First-principles data

When p-type transport in La₂AgCuO₂S₂ (P4̄m2, tetragonal) is calculated with HSE06 with spin–orbit coupling, the max. power factor/τ (T = 300 K) is 10 ×10¹⁰ W/(m K² s), the max. power factor/τ (T = 600 K) is 24 ×10¹⁰ W/(m K² s) and the max. power factor/τ (T = 900 K) is 36 ×10¹⁰ W/(m K² s).
We ran HSE on Ag5IO6 (R-3c) and found that its mean atomic volume is 13.9 Å3/atom. In experiments on it, the volume is 13.63 Å³/atom (diffraction).
We ran HSE06+D3(BJ) on Hf₂ZrS₄Te₂ (P3m1, trigonal) and found that its D(E) averaged from about 0.2 eV below to about 0.2 eV above EF is 0.152 states/eV per atom, its Hill-averaged shear modulus GH is 29.05 GPa, its polycrystalline Young's modulus (Hill) is 70.35 GPa, its second-order elastic constant C11 is 118.7 GPa, its second-order elastic constant C12 is 21.15 GPa and its second-order elastic constant C13 is 13.06 GPa.
We ran HSE on Gd₆WO₁₂ (R3̄, rhombohedral) and found that its calculated smallest direct gap is 4.45 eV and its calculated Eg^SOC is 4.27 eV.
We ran r²SCAN on KSmP₄O₁₂ (C2/c, monoclinic) and found that its vibrational free energy F_vib at T = 50 K is 94 meV atom⁻¹, its vibrational free energy F_vib at T = 100 K is 92 meV atom⁻¹, its vibrational free energy F_vib at T = 200 K is 83 meV atom⁻¹, its vibrational free energy F_vib at T = 298 K is 68 meV atom⁻¹, its vibrational free energy F_vib at T = 600 K is -9 meV atom⁻¹ and its vibrational free energy F_vib at T = 1000 K is -162 meV atom⁻¹.
When Fe7W(PO4)12 (P1) is calculated with r2SCAN+U, the net spin moment with SOC is 10.00 μB per formula unit.
When Y₅AuSn₃ (P6₃/mcm, hexagonal) is calculated with r²SCAN, the modulus of the Y atomic spin moment with SO coupling is 0.11 μ_B and the net spin moment with SOC is 1.15 μB per formula unit.
When K₆MgO₄ (P6₃mc, hexagonal) is calculated with r²SCAN, the G is 20.2 GPa, the Young's modulus E is 51.8 GPa, the lateral contraction ratio ν is 0.28, the theoretical density is 2.64 g/cm^3, the bulk modulus B is 39.1 GPa and the universal anisotropy index (5G_V/GR + KV/KR − 6) is 0.04.
We ran r2SCAN+U on ZnNiO₂ (R3̄m, rhombohedral) and found that its Curie-Weiss temperature θCW is -0.079 K.
We ran HSE06 with spin–orbit coupling on p-type transport in C₆H₈AgN₃O₂ (P2₁, monoclinic) (remark: The holes are so heavy that they may hop rather than move in bands, which the calculation assumes) and found that its max. power factor/τ (T = 300 K) is 7.4 ×10¹⁰ W/(m K² s), its max. power factor/τ (T = 600 K) is 8.3 ×10¹⁰ W/(m K² s) and its max. power factor/τ (T = 900 K) is 8.0 ×10¹⁰ W/(m K² s).
We ran Boltzmann equation in the hybrid HSE06 on Cu2CoSiO5 (C2/m) and found that its HSE06 coherence fraction κC/(κP + κC) at room temperature is 17.15 % and its mean fractional phonon linewidth ⟨Γ/ω⟩ at room temperature from HSE06 is 4.9 %.
When CB electrons in Y₂CH₂ (P3̄m1, trigonal) is calculated with HSE06 with spin–orbit coupling, the thermopower at 900 K for a doping level of 1e+18 cm⁻³ is -37 uV/K, the thermopower at 900 K for a doping level of 1e+19 cm⁻³ is -40 uV/K, the thermopower at 900 K for a doping level of 1e+20 cm⁻³ is -67 uV/K and the thermopower at 900 K for a doping level of 1e+21 cm⁻³ is -100 uV/K.
We ran r²SCAN on MoCrMnGa (F-43m) and found that its Fermi-level density of states is 0.87 per eV per atom.
We ran GGA-PBEsol on Ca₄Po₃Te (Pm3̄m, cubic) and found that its extraordinary minus ordinary refractive index is 0.000.
We ran r²SCAN on Ti3TaSn2 (P-3m1) and found that its DOS(EF) (with SOC) is 0.56 per eV per atom.
We ran r²SCAN on the Hf₂Cr₂C₃ (1 0 1) surface (C2/m, monoclinic) and found that its vacuum work function is 3.86 eV.
When Ca₃ZnO (Pm3̄m, cubic) (+1% biaxial strain in the (110) plane) is calculated with r²SCAN, the theoretical density is 2.977 g/cm^3, the mean nearest-neighbour distance is 2.605 Å, the minimum first-shell coordination distance d_min of O is 2.407 Å, the distance from oxygen to the furthest atom in its first coordination sphere is 2.426 Å and the strain perpendicular to the (110) plane is -0.545 %.
We ran r2SCAN with HSE06 band edges on a largely disordered Al₃Au gate on a-Al₂O₃, interfacial oxygen 2 nm⁻² (remark: a learned potential made the glass; doubtful) and found that its ΦBp is 4.872 eV.
When CeNiC₂ (Amm2, orthorhombic) is calculated with r²SCAN, the closest C–C contact distance is 1.37 Å, the shortest Ni–C bond length is 1.94 Å and the shortest Ce–C bond length is 2.73 Å.
We ran r²SCAN on Sc₂ZnSn (P4/mmm, tetragonal) and found that its mean atomic volume is 20.4 Å3/atom.
We ran r²SCAN on ScTi₂Se₄ (C2/m, monoclinic) and found that its magnitude of the Ti quadrupole coupling constant is 12.1 MHz and its Ti NQR frequency ν_NQR (highest line) is 2.51 MHz.
We ran r2SCAN+rVV10 on KAuZrSe₃ (P2₁/m, monoclinic) and found that its mean Bader charge on potassium atoms is 0.81 e, its mean Bader charge on gold atoms is -0.16 e, its mean Bader charge on zirconium atoms is 2.03 e and its mean Bader charge on selenium atoms is -0.90 e.
We ran r2SCAN+rVV10 on Ti₅Te₄(100)/BaCu₂O₂(100) and found that its smallest cross-interface atomic separation is 1.92 Å and its interfacial dipole energy is 1.14 eV.
When Mn₂FeCoAl₈ (I4/mmm, tetragonal) is calculated with AM05, the net magnetic moment μ is 0.20 Bohr magnetons per atom.
We ran r2SCAN+rVV10 with HSE06 band edges on Ga on Cd's site in CdGa4Sb4Se (R3m) (in the growth that favours it most) and found that its E_f(q = +1, EF = E_VBM) is 0.23 eV, its E_f(q = 0, EF = E_VBM) is 1.02 eV and its E_f(q = -1, EF = E_VBM) is 1.87 eV.
When Fr₂CuF₈ (I4/mmm, tetragonal) is calculated with r²SCAN, the principal component of the electric field gradient at the francium site is 0.91 ×10²¹ V/m², the electric field gradient asymmetry η at the francium nucleus is 0.00, the principal component of the electric field gradient at the copper site is -13.1 ×10²¹ V/m², the electric field gradient asymmetry η at the copper nucleus is 0.00, the magnitude of the Cu quadrupole coupling constant is 69.9 MHz and the Cu NQR frequency ν_NQR (highest line) is 34.9 MHz.
When SbAsP2 (Cm) is calculated with r2SCAN and r2SCAN+rVV10, the ωLO,max is 437 cm-1.
We ran r²SCAN on the PdAu₃In (0 1 0) surface (Cmcm, orthorhombic) (10.7 Å film) and found that its mean nearest-neighbour distance is 2.851 Å, its film thickness measured between the outermost atomic centers is 8.496 Å and its minimum atomic pair distance r_min is 2.851 Å.
We ran r2SCAN+rVV10 on CrSb₂S₆ (C2/m, monoclinic) and found that its rms vibrational amplitude of S in the a direction at 298 K is 0.103 Å, its root mean square displacement (RMSD) of S along the crystallographic b axis at 298 K is 0.098 Å and its √⟨u_c²⟩ of S at 298 K is 0.097 Å.
When Sc₃CoGa₃Ge₂ (P6̄2m, hexagonal) is calculated with GGA-PBEsol, the lowest ω_opt(Γ) (< 0 if imaginary) is 128.6 cm-1.
We ran r²SCAN on Np-237 Moessbauer spectrometry of fluorite neptunium dioxide and found that its Np IS vs. NpAl₂ is -4 mm/s and its Np quadrupole coupling constant is 0.00 mm/s.
When HfPt₂Cu (P4/mmm, tetragonal) is calculated with r²SCAN, the closest Pt–Pt contact distance is 2.66 Å, the shortest Pt–Cu bond length is 2.72 Å and the shortest Hf–Pt bond length is 2.79 Å.